Simulation summary

Task: estimate the r²SCAN result for half-Heusler GdPtSb.
Answer: electrons per atom (filled shells, Sb 5s) 1.6, band centre from the valence band top (filled shells, Sb 5s) -10.00 eV, electrons per atom (filled shells, Sb 5p) 3.6 and band centre from the valence band top (filled shells, Sb 5p) -3.29 eV

Q: What does r²SCAN give for LaY2Pd (Pnma)?
A: The electrons per atom (filled shells, Pd 4d) is 9.2 and the band centre from the Fermi level (filled shells, Pd 4d) is -3.69 eV.

Q: What does HSE give for an oxygen–zinc divacancy (V_O–V_Zn) in InGaZnO4 (P2/m) (ordered mixed crystal)?
A: The binding energy (positive if they attract) (v_O(+2) + v_Zn(-2) → v_O–v_Zn(0)) is 1.97 eV.

Task: estimate the r2SCAN+rVV10 result for Y2MnCo (R3m) (remark: metallic, and in good metals electrons carry most of the heat).
Answer: bulk over shear modulus 2.61, longitudinal sound speed 3.97 km/s, transverse sound speed 2.00 km/s, mean sound speed 2.24 km/s, Debye temperature 234 K and minimum lattice thermal conductivity 0.54 W/(m K)

Task: estimate the HSE result for Sm3GaO6 (Cmc21) (remark: 4f levels left out).
Answer: calculated least direct gap 5.50 eV and calculated band gap with spin-orbit coupling 5.34 eV

Q: What does r²SCAN give for Zr2IrAl3 (P63/mmc)?
A: The site moments (Zr) is 0.38 μB and the site moments (Ir) is 0.14 μB.

Task: estimate the Boltzmann equation in r2SCAN+rVV10 result for Ca4ZnSe5 (R3m).
Answer: mean width of the phonons, as a share of their frequency, at 300 K by the Boltzmann equation in r2SCAN 9.64 %

Q: What does r²SCAN give for Ba3RuO7 (P4/mbm)?
A: The formation energy is -2.01 eV per atom.

Task: estimate the r²SCAN result for Hf4ZnIn2 (Cmmm).
Answer: electrons per atom (filled shells, Hf 5d) 3.1, band centre from the Fermi level (filled shells, Hf 5d) -1.88 eV, electrons per atom (filled shells, Zn 3d) 9.9, band centre from the Fermi level (filled shells, Zn 3d) -7.51 eV, electrons per atom (filled shells, In 5s) 1.1 and band centre from the Fermi level (filled shells, In 5s) -5.75 eV

Q: What does r2SCAN with HSE06 band edges give for a Mn-on-Al substitution in orthorhombic AgAlO2 (chemical potentials set by the host's decomposition products) (remark: further charges may be stable)?
A: The formation energy with Fermi level in mid gap is 1.67 eV.

Task: estimate the r²SCAN result for LaPd2Al3 (P6/mmm) (remark: without LO-TO splitting).
Answer: highest zone-center phonon frequency 395 cm⁻¹

Task: estimate the r2SCAN+rVV10 result for orthorhombic CuGeO3 (Pmma).
Answer: energy above hull 61 meV/atom, cohesive energy 4.75 eV/atom and density 5.23 g/cm³
Experiment gives it a density of 5.1 g/cm³ (300 K).

Q: What does r²SCAN give for HfPtGa2 (Cmcm)?
A: The states at the Fermi level per eV per atom of its element (Hf 5d) is 0.63, the states at the Fermi level per eV per atom of its element (Pt 5d) is 0.19, the states at the Fermi level per eV per atom of its element (Ga 4s) is 0.018 and the states at the Fermi level per eV per atom of its element (Ga 4p) is 0.14.

Task: estimate the r²SCAN result for Li2AlO(BO3) (P21/c) (at 300 K).
Answer: cubic forces at classical thermal displacements percent of harmonic 15, four phonon percent of heat carrying phonons scattering 11 and tunnelling percent of conductivity 8

Q: What does r2SCAN+rVV10 give for the F-43m AlAs(110)/P4/nmm BiOCl(001) interface?
A: The work of separation is 0.306 J/m², the shortest distance across is 2.51 Å and the interface dipole is 0.492 eV.

Task: estimate the a hybrid's calculation of manganese's light (HSE06 ΔSCF on r2SCAN+U's structure, scaled to measurement) result for MgZnB2O5 (P-1) (ion: Mn2+, site: Mg).
Answer: energy of Mn²⁺'s emission 1.975 eV